According to DFT-r2SCAN, CsN3 (cesium nitride) [P4/mmm, #123] has a volume of 22.8 Å³ per atom.
At the r2SCAN+rVV10 level, Ag2LiBr2Cl [Cmc21, #36] shows a volume of 26.1 Å³ per atom.
At the DFT-r2SCAN level, BaSrHgSn [P4/mmm] (1 + 1 superlattice) shows a volume of 34.9 Å³ per atom.
At the r2SCAN+rVV10 level, Cu3NiO4 (copper nickel oxide) [Fmmm, #69] shows a volume of 10.4 Å³ per atom.
At the PBEsol+D3 level, La2MgSiS6 [R-3, #148] shows a volume of 20.2 Å³ per atom.
According to SevenNet-0 (machine-learned potential), MgRuCo2C (magnesium ruthenium cobalt carbide) [P4/mmm, #123] has a volume of 11.6 Å³ per atom.
According to DFT-r2SCAN, the Hg-Pd-Ag compound HgPd2Ag [Fm-3m, #225] has a volume of 16.8 Å³ per atom.
When KSb(NO3)F3 (Pbca) is measured, the volume is 15.63 Å³/atom (diffraction). At the DFT-r2SCAN level, KSb(NO3)F3 [Pbca] shows a volume of 15.5 Å³ per atom.
At the PET-MAD-S 1.6 (machine-learned potential) level, BaSrTi2O6 (barium strontium titanium oxide) [P4mm, #99] (+0.8% equibiaxial strain in (001)) shows a volume of 12.5 Å³ per atom.
At the DFT-PBEsol level, Si3Se4 [Pbam] (-1.6% uniaxial strain along [010]) shows a volume of 20.2 Å³ per atom.
According to DFT-HSE06, the Sc-Ni-Pt-Au compound ScNi2Pt2Au [Imm2, #44] (+1.6% equibiaxial strain in (001)) has a volume of 15.2 Å³ per atom.
According to DFT-r2SCAN, SrRh2SnSb (strontium rhodium tin antimonide) [P4/nmm, #129] has a volume of 22.0 Å³ per atom.